{"compound": "alpha-quartz silicon(IV) oxide", "method": "PBEsol", "C33 [GPa]": 93.27, "C44 [GPa]": 53.51, "aggregate compressional wave velocity V_P [km/s]": 5.706, "v_t (polycrystal) [km/s]": 3.899, "Debye temperature from elastic constants [K]": 540.5, "experiment": "C33 = 107.2 GPa (quartz, single crystal, 293 K), C44 = 58.2 GPa (α quartz, single crystal), longitudinal speed of sound = 6.06 km/s (quartz), transverse speed of sound = 4.09 km/s (295 K, Voigt-Reuss-Hill average of measured elastic constants), Debye temperature = 560 K (quartz, single crystal, low-temperature limit)"}
{"compound": "trigonal ZrW₃Al₂C₂", "space_group": "P3m1", "method": "r²SCAN", "C33 [GPa]": 331.8, "C44 [GPa]": 152.7, "Poisson's ratio (Hill)": 0.247, "aggregate compressional wave velocity V_P [km/s]": 5.814, "v_t (polycrystal) [km/s]": 3.368, "Debye temperature from elastic constants [K]": 461.5}
{"compound": "trigonal TaWMoAs₃", "space_group": "P3m1", "method": "r²SCAN", "C33 [GPa]": 399.3, "C44 [GPa]": 168.9, "orientationally averaged unscreened plasma frequency [eV]": 4.187, "free-carrier plasma energy in the ab plane [eV]": 3.753, "ħω_p,c [eV]": 4.943, "mean ρ_0 × λ over crystal directions [10⁻¹⁶ Ω m²]": 13.64}
{"compound": "CoCuAl3", "space_group": "P3m1", "method": "PBEsol", "C33 [GPa]": 293.1, "C44 [GPa]": 85.25, "orientationally averaged unscreened plasma frequency [eV]": 4.697, "free-carrier plasma energy in the ab plane [eV]": 5.086, "ħω_p,c [eV]": 3.803, "mean ρ_0 × λ over crystal directions [10⁻¹⁶ Ω m²]": 15.57}
{"compound": "tetragonal SrCd₂Ga₂", "space_group": "I4/mmm", "method": "PBEsol", "C33 [GPa]": 97.09, "C44 [GPa]": 35.59, "Poisson's ratio (Hill)": 0.253, "aggregate compressional wave velocity V_P [km/s]": 3.821, "v_t (polycrystal) [km/s]": 2.196, "Debye temperature from elastic constants [K]": 256.3}
{"compound": "tetragonal CaIrSi₃", "space_group": "I4mm", "method": "PBEsol", "C33 [GPa]": 210.9, "C44 [GPa]": 53.19, "Poisson's ratio (Hill)": 0.328, "aggregate compressional wave velocity V_P [km/s]": 5.444, "v_t (polycrystal) [km/s]": 2.755, "Debye temperature from elastic constants [K]": 356.6, "experiment": "Debye temperature = 314 K (noncentrosymmetric tetragonal, CeIrSi3 structure type, single crystal, calorimetric, specific heat)"}
{"compound": "AlBAs2", "space_group": "R3m", "system": "+1.6% biaxial strain in the (0001) plane", "method": "PBEsol", "C33 [GPa]": 214.2, "C44 [GPa]": 51.78, "strain energy [meV per atom]": 5.290, "average in-plane normal stress (+ tensile, − compressive) [GPa]": 2.872, "Poisson's ratio (Hill)": 0.217, "aggregate compressional wave velocity V_P [km/s]": 6.148}
{"compound": "hexagonal ordered Ta₀.₅Nb₀.₅ZrN₂", "space_group": "P6̄m2", "method": "r²SCAN", "C33 [GPa]": 592.3, "C44 [GPa]": 139.4, "Poisson's ratio (Hill)": 0.258, "aggregate compressional wave velocity V_P [km/s]": 7.461, "v_t (polycrystal) [km/s]": 4.258, "Debye temperature from elastic constants [K]": 628.5}
{"compound": "Mo3ZrN4", "space_group": "P-6m2", "method": "r²SCAN", "C33 [GPa]": 545.2, "C44 [GPa]": 113.6, "Poisson's ratio (Hill)": 0.305, "aggregate compressional wave velocity V_P [km/s]": 7.747, "v_t (polycrystal) [km/s]": 4.106, "Debye temperature from elastic constants [K]": 624.0}
{"compound": "chalcopyrite CuAlSe2", "space_group": "I-42d", "method": "PBEsol", "C33 [GPa]": 98.49, "C44 [GPa]": 40.45, "Poisson's ratio (Hill)": 0.323, "aggregate compressional wave velocity V_P [km/s]": 4.827, "v_t (polycrystal) [km/s]": 2.469, "Debye temperature from elastic constants [K]": 296.9}
{"compound": "hexagonal NbC (columbium carbide)", "space_group": "P6₃/mmc", "method": "PBEsol", "C33 [GPa]": 562.6, "C44 [GPa]": 98.29, "orientationally averaged unscreened plasma frequency [eV]": 5.446, "free-carrier plasma energy in the ab plane [eV]": 4.155, "ħω_p,c [eV]": 7.378, "mean ρ_0 × λ over crystal directions [10⁻¹⁶ Ω m²]": 9.260}
{"compound": "scheelite-type barium molybdate(VI)", "method": "PBEsol", "C33 [GPa]": 84.01, "C44 [GPa]": 27.91, "Poisson's ratio (Hill)": 0.325, "aggregate compressional wave velocity V_P [km/s]": 4.389, "v_t (polycrystal) [km/s]": 2.237, "Debye temperature from elastic constants [K]": 294.1, "experiment": "Debye temperature = 295 K (calorimetric, relaxation calorimetry at very low temperatures)"}
{"compound": "tetragonal MgC₂ (magnesium dicarbide)", "space_group": "I4/mmm", "method": "PBEsol", "C33 [GPa]": 371.2, "C44 [GPa]": 14.12, "Poisson's ratio (Hill)": 0.294}
{"compound": "tetragonal HfRuPtSi₂", "space_group": "I4̄m2", "method": "PBEsol", "C33 [GPa]": 377.4, "C44 [GPa]": 71.85, "Poisson's ratio (Hill)": 0.311, "aggregate compressional wave velocity V_P [km/s]": 5.410, "v_t (polycrystal) [km/s]": 2.833, "Debye temperature from elastic constants [K]": 380.8}
{"compound": "hexagonal Ni₃PdIn₂", "space_group": "P6̄m2", "method": "PBEsol", "C33 [GPa]": 233.1, "C44 [GPa]": 37.64, "orientationally averaged unscreened plasma frequency [eV]": 3.668, "free-carrier plasma energy in the ab plane [eV]": 3.894, "ħω_p,c [eV]": 3.168, "mean ρ_0 × λ over crystal directions [10⁻¹⁶ Ω m²]": 11.65}
{"compound": "3R-LaCuO₂", "method": "PBEsol", "C33 [GPa]": 205.1, "C44 [GPa]": 10.67, "Poisson's ratio (Hill)": 0.387, "aggregate compressional wave velocity V_P [km/s]": 5.150, "v_t (polycrystal) [km/s]": 2.212, "Debye temperature from elastic constants [K]": 285.6}
{"compound": "ScGaN2", "space_group": "R-3m", "method": "PBEsol", "C33 [GPa]": 428.9, "C44 [GPa]": 84.75, "Poisson's ratio (Hill)": 0.292, "aggregate compressional wave velocity V_P [km/s]": 7.905, "v_t (polycrystal) [km/s]": 4.284, "Debye temperature from elastic constants [K]": 654.9}
{"compound": "hexagonal ordered W₀.₅Mo₀.₅SeS", "space_group": "P6̄m2", "system": "superlattice with a 4 + 4 repeat", "method": "PBE+D3(BJ)", "C33 [GPa]": 68.58, "C44 [GPa]": 21.91, "Poisson's ratio (Hill)": 0.203}
{"compound": "chalcopyrite copper aluminium disulphide", "method": "PBEsol", "C33 [GPa]": 123.2, "C44 [GPa]": 49.58, "Poisson's ratio (Hill)": 0.326, "aggregate compressional wave velocity V_P [km/s]": 6.252, "v_t (polycrystal) [km/s]": 3.180, "Debye temperature from elastic constants [K]": 404.3}
{"compound": "wurtzite ZnS", "space_group": "P63mc", "system": "+3% biaxial strain in the (0001) plane", "method": "PBEsol", "C33 [GPa]": 130.2, "C44 [GPa]": 29.26, "strain energy [meV per atom]": 14.49, "average in-plane normal stress (+ tensile, − compressive) [GPa]": 4.328, "Poisson's ratio (Hill)": 0.284, "aggregate compressional wave velocity V_P [km/s]": 5.205, "experiment": "unstrained ZnS (P63mc): C33 = 138 GPa (single crystal, ultrasonic), C44 = 28.6 GPa, Poisson's ratio = 0.31 (single crystal); unstrained ZnS (phase not stated): longitudinal speed of sound = 5.51 km/s"}
{"compound": "WMoC", "space_group": "I-4m2", "method": "r²SCAN", "C33 [GPa]": 522.1, "C44 [GPa]": 161.7, "Poisson's ratio (Hill)": 0.251, "aggregate compressional wave velocity V_P [km/s]": 6.555, "v_t (polycrystal) [km/s]": 3.778, "Debye temperature from elastic constants [K]": 541.1}
{"compound": "rhombohedral NaInSe₂", "space_group": "R3̄m", "method": "PBEsol", "C33 [GPa]": 61.08, "C44 [GPa]": 22.60, "Poisson's ratio (Hill)": 0.251, "aggregate compressional wave velocity V_P [km/s]": 3.825, "v_t (polycrystal) [km/s]": 2.206, "Debye temperature from elastic constants [K]": 253.5}
{"compound": "alpha-tungsten monoboride", "space_group": "I4₁/amd", "method": "PBEsol", "C33 [GPa]": 607.8, "C44 [GPa]": 240.2, "Poisson's ratio (Hill)": 0.250, "aggregate compressional wave velocity V_P [km/s]": 6.438, "v_t (polycrystal) [km/s]": 3.715, "Debye temperature from elastic constants [K]": 564.8, "experiment": "Debye temperature = 391 K (calorimetric, low-temperature specific heat)"}
{"compound": "PdCdF6", "space_group": "R-3", "method": "PBEsol", "C33 [GPa]": 63.62, "C44 [GPa]": 30.84, "Poisson's ratio (Hill)": 0.265, "aggregate compressional wave velocity V_P [km/s]": 3.197, "v_t (polycrystal) [km/s]": 1.808, "Debye temperature from elastic constants [K]": 251.0}
{"compound": "TiMo3Al2C2", "space_group": "P3m1", "method": "r²SCAN", "C33 [GPa]": 329.2, "C44 [GPa]": 148.1, "Poisson's ratio (Hill)": 0.226, "aggregate compressional wave velocity V_P [km/s]": 7.462, "v_t (polycrystal) [km/s]": 4.440, "Debye temperature from elastic constants [K]": 617.9}
{"compound": "KBrF4", "space_group": "I4/mcm", "method": "PBEsol", "C33 [GPa]": 37.00, "C44 [GPa]": 10.73, "Poisson's ratio (Hill)": 0.324, "aggregate compressional wave velocity V_P [km/s]": 3.325, "v_t (polycrystal) [km/s]": 1.696, "Debye temperature from elastic constants [K]": 217.3}
{"compound": "calcite-type zinc(II) carbonate", "system": "under an applied pressure of 10 GPa", "method": "PBEsol", "C33 [GPa]": 199.3, "C44 [GPa]": 59.82, "Poisson's ratio (Hill)": 0.332, "aggregate compressional wave velocity V_P [km/s]": 7.525, "v_t (polycrystal) [km/s]": 3.772, "Debye temperature from elastic constants [K]": 612.1}
{"compound": "trigonal Hf₃WAl₂C₂", "space_group": "P3m1", "method": "r²SCAN", "C33 [GPa]": 298.9, "C44 [GPa]": 130.6, "Poisson's ratio (Hill)": 0.201, "aggregate compressional wave velocity V_P [km/s]": 5.514, "v_t (polycrystal) [km/s]": 3.374, "Debye temperature from elastic constants [K]": 444.7}
{"compound": "Hf2TiC3", "space_group": "P-3m1", "method": "r²SCAN", "C33 [GPa]": 490.6, "C44 [GPa]": 191.6, "Poisson's ratio (Hill)": 0.196, "aggregate compressional wave velocity V_P [km/s]": 6.920, "v_t (polycrystal) [km/s]": 4.256, "Debye temperature from elastic constants [K]": 615.4}
{"compound": "tetragonal LaRu₂Si₂", "space_group": "I4/mmm", "method": "PBEsol", "C33 [GPa]": 182.4, "C44 [GPa]": 75.37, "Poisson's ratio (Hill)": 0.261, "aggregate compressional wave velocity V_P [km/s]": 5.635, "v_t (polycrystal) [km/s]": 3.203, "Debye temperature from elastic constants [K]": 409.3, "experiment": "Debye temperature = 320 K (polycrystal, calorimetric, low-temperature specific heat)"}
{"compound": "tetragonal B₃N₂P", "space_group": "I4̄m2", "method": "PBEsol", "C33 [GPa]": 568.4, "C44 [GPa]": 294.4, "Poisson's ratio (Hill)": 0.147, "Vickers hardness (empirical model) [GPa]": 38.27, "aggregate compressional wave velocity V_P [km/s]": 13.57, "v_t (polycrystal) [km/s]": 8.723}
{"compound": "AlB2-type vanadium diboride", "space_group": "P6/mmm", "method": "PBEsol", "C33 [GPa]": 513.8, "C44 [GPa]": 241.8, "Poisson's ratio (Hill)": 0.167, "aggregate compressional wave velocity V_P [km/s]": 11.06, "v_t (polycrystal) [km/s]": 6.994, "Debye temperature from elastic constants [K]": 1161, "experiment": "Debye temperature = 693 K (calorimetric, low temperature, acoustic modes only convention, low-temperature heat capacity)"}